First-principles data

crystal; symmetry; observed; method; auxiliary-field QMC bulk modulus B [GPa]; equilibrium volume V0 from auxiliary-field QMC [Å³/atom]
Lu2Si2O7; C2/m; volume 12.51 Å³/atom (293 K, diffraction); AFQMC on the volume (with the RPA's size correction and r2SCAN's curve); 153; 12.74